Computed values

DFT-r2SCAN predicts that tetragonal Ca₂RhIr₃Si₄ (P4̄m2) has a volume of 17 Å3/atom.

r²SCAN+rVV10 gives monoclinic CuO (C2/c) a volume of 11 Å3/atom. Experimentally, it has a volume of 9.85 Å³/atom (diffraction).

DFT-r2SCAN gives cubic CeCr₂Al₂₀ (Fd3̄m) a volume of 16 Å3/atom. As measured, it has a volume of 16.54 Å³/atom (298 K, diffraction).

DFT-r2SCAN predicts that orthorhombic Fe₁₄GaAl (Cmmm) has a volume of 12 Å3/atom.

DFT-r2SCAN predicts that orthorhombic LaMgIr (Pnma) has a volume of 22 Å3/atom.

r²SCAN+rVV10 predicts that rhombohedral CdInSbSe (R3m) has a volume of 32 Å3/atom.

DFT-r2SCAN gives tetragonal ZrCrIr₆ (P4/mmm) a volume of 15 Å3/atom.

DFT-HSE06 gives monoclinic K₃La₃S₃Te₂Se (Cm) a volume of 33 Å3/atom.

DFT-r2SCAN predicts that hexagonal V₂SiC (P6₃/mmc) has a volume of 11 Å3/atom.

DFT-HSE06 gives cubic SrTaO₃ (+3% biaxial strain parallel to (110)) a volume of 13 Å3/atom.

PET-OMat-S (machine-learned potential) predicts that orthorhombic Y₂Cu₂In (Immm) has a volume of 21 Å3/atom.

MACE-MPA-0 (machine-learned potential) predicts that triclinic AgMgVSO₃ (P1) has a volume of 19 Å3/atom.

DFT-HSE06 predicts that monoclinic Ba₃SrCa₂F₆ (C2/m) has a volume of 27 Å3/atom.

vdW-DF2 gives trigonal ZrTaS₂Te₂ (P3m1) a volume of 28 Å3/atom.

rev-vdW-DF2 predicts that cubic silicon monoselenide (Fm3̄m) has a volume of 20 Å3/atom.

r²SCAN+U gives rhombohedral NiGaO₃ (R3) a volume of 9 Å3/atom.